Within r2SCAN, the hydrogen-hydrogen pair (H_i–H_i) in zinc-blende boron arsenide is found to have an Eb (positive = bound) for H_i× + H_i× ⇌ (H_i-H_i)× of 1.93 eV.
monoclinic UMo5O16 was studied in r2SCAN+U shifted to the HSE06 gap, where its theoretical absorption threshold measured from the band-gap energy equals 0.14 eV, its direct absorption edge (α = 10 μm⁻¹) equals 2.36 eV, its linear absorption coefficient (direct transitions, 589 nm) equals 1.4 per μm and its ideal solar cell efficiency for a 0.5 μm thick absorber with direct absorption only equals 23.2 %.
Within HSE06, LuOs2Al2B (P4/mmm) is found to have a wavenumber of the lowest-lying optical phonon at the Brillouin zone centre (negative if imaginary) of 23.35 cm-1.
A vacancy of O next to a vacancy of Zr in HfZrO4 (Pc) (an ordered alloy) was studied in r2SCAN (remark: v_O–v_Zr(-6) may not be converged; v_Zr can rearrange into a lower defect), where its Eb (positive = bound) for V_O′′ + V_Zr′′′′ ⇌ (V_O-V_Zr)′′′′′′ equals -0.44 eV.
Within r2SCAN+D3(BJ)-ATM, trigonal VSiC2 (P3m1) (uniaxial [11-20] strain of -1%) is found to have an average DOS within approximately ±0.4 eV of the Fermi level of 0.349 states/eV per atom.
Within r2SCAN+rVV10, monoclinic SnTe2 (tin ditelluride) (P21/m) is found to have an electric field gradient (EFG) Vzz at tin nuclei of 7.48 ×10²¹ V/m² and a η of the EFG at Sn of 0.53.
Within r2SCAN, hexagonal scandium germanide (Sc3Ge2) (P63/mmc) is found to have a V/N of 19.9 A^3/atom.
rhombohedral rubidium thallium cobalt fluoride (Rb3Tl3CoF8) (R-3m) was studied in r2SCAN+U, where its size of the spin moment per cobalt atom with spin-orbit interaction included equals 2.66 μ_B and its net spin moment with SOC equals 3.00 μB per formula unit.
A substitutional phosphorus impurity at the sulfur site in hexagonal cesium gadolinium sulfide (CsGdS2) (P63/mmc) (1-in-16 replacement) was studied in PBEsol (remark: doubtful: the k-mesh, or the interpolation on it, may be too coarse), where its average distance from the impurity site to the 3 nearest atoms equals 2.817 Å.
Within r2SCAN+rVV10, single-layer ZrS3/Ca2N (remark: the sheet didn't stay whole) is found to have an unrelaxed W_sep of 3.242 J/m^2, an interfacial spacing of 2.329 Å, a contact work function of 3.624 eV and a VL shift on addition of the two-dimensional layer of 1.442 eV.
Within r2SCAN+rVV10, I4/mcm V5Si3(110) on Pnma GeS(100) is found to have a shortest interfacial contact distance of 2.33 Å and an interface dipole barrier of -0.37 eV.
rhombohedral FeSn3(PO4)6 (R3) was studied in r2SCAN+U, where its electric field gradient (EFG) Vzz at iron nuclei equals 1.37 ×10²¹ V/m² and its η of the EFG at Fe equals 0.00.
Within r2SCAN+U, triclinic copper zinc nickel oxide (CuZnNiO3) (P-1) is found to have a maximum on-site magnetic moment of 1.67 μ_B, a μ0M of 0.00 T and an E(lowest non-FM order) − E(FM) of -42 meV per magnetic atom.
tetragonal VRu2Zn intermetallic (P4/mmm) (at 4 gigapascals) was studied in HSE06, where its wavenumber of the lowest-lying optical phonon at the Brillouin zone centre (negative if imaginary) equals 107.5 cm-1.
Within r2SCAN, Zn(N3)2 (C2) (remark: signs depend on the cell's orientation) is found to have a r22 of -2.08 pm/V, a r43 of -1.14 pm/V, a r52 of -0.94 pm/V, a r12 of 0.85 pm/V, a r63 of -0.65 pm/V and a r41 of -0.58 pm/V.
monoclinic Fe(NH3)2C2O4 (C2/c) was studied in r2SCAN+U+rVV10, where its Néel temperature equals 4.1 K, its MFA critical temperature Tc equals 19 K, its Curie–Weiss temperature equals -19 K, its bandwidth of the spin-wave dispersion equals 2.5 meV, its fastest spin-wave speed equals 1.7 km s⁻¹ and its minimum spin-wave velocity equals 0.20 km s⁻¹.
Within r2SCAN shifted to the HSE06 gap, monoclinic RbCrGeS3 (P21/m) is found to have a principal index of refraction at λ = 589 nm with vibration direction 14° from c of 2.56, a refractive index at 589 nm in a direction 37° from the a axis of 3.24 and a b-axis refractive index at 589 nm of 3.37.
When FeCo2Ga (Fm-3m) is measured, the net moment is 1.26 μB/atom. Heusler FeCo2Ga was studied in v2-sregTM, where its magnetic moment equals 1.25 μ_B/atom.
Within MS-B86bl, cubic TiFe4In intermetallic (F-43m) (remark: doubtful) is found to have a magnetic moment of 1.16 μ_B/atom.
tetragonal Ni2IrZn4 intermetallic (I4/mmm) was studied in r2SCAN, where its electron occupation of the 3d subshell per nickel atom equals 9.1, its occupied Ni 3d band center relative to the Fermi level equals -1.54 eV, its electron occupation of the 5d subshell per iridium atom equals 8.6, its occupied Ir 5d band center relative to the Fermi level equals -3.00 eV, its electron occupation of the 3d subshell per zinc atom equals 10 and its occupied Zn 3d band center relative to the Fermi level equals -7.29 eV.
Within r2SCAN+rVV10, triclinic C30H36B2O4 (P-1) is found to have an electron occupation of the 2p subshell per carbon atom of 2.9, an occupied C 2p band center relative to the valence band maximum of -4.50 eV, an electron occupation of the 1s subshell per hydrogen atom of 0.7, an occupied H 1s band center relative to the valence band maximum of -4.93 eV, an electron occupation of the 2p subshell per boron atom of 1.3 and an occupied B 2p band center relative to the valence band maximum of -5.40 eV.
Within r2SCAN+D3(BJ), a sheet of 4H-AgI (P63mc) (4 layers) is found to have a cleaving energy of 0.25 J/m^2.
Ba2NF (0001)/Nd2O3 (0001) was studied in r2SCAN+rVV10, where its work of separation equals 1.02 J/m^2, its shortest interfacial contact distance equals 2.31 Å and its interface dipole barrier equals -0.148 eV.
Within r2SCAN, tetragonal calcium copper silicide (CaCu2Si2) (P4/nmm) is found to have an E_f of -0.37 eV per atom.